First-principles data

- rock salt tin monosulfide: r2SCAN meta-GGA B<sub>0</sub> 58 GPa; vs lab value: SnS (Pnma): bulk modulus 38.68 GPa (polycrystal, 97% dense, ultrasonic speeds)
- La<sub>3</sub>MnBi<sub>5</sub> (P6<sub>3</sub>/mcm): r2SCAN+rVV10 (remark: metallic, and in good metals electrons carry most of the heat) K/G 2.84, longitudinal speed of sound 2.96 km s⁻¹, v<sub>t</sub> 1.45 km s⁻¹, average sound speed v<sub>avg</sub> 1.63 km s⁻¹, Debye temperature 156 K, κ<sub>min</sub> 0.34 W/m-K
- Mn<sub>2</sub>Fe<sub>3</sub>Pd(010) surface (C2/m), 7.0-Å-thick slab: r2SCAN meta-GGA magnetic moment per atom 2.74 μB per atom
- AcSb (Fm-3m): HSE06 hybrid DFT calculated energy band gap 0.10 eV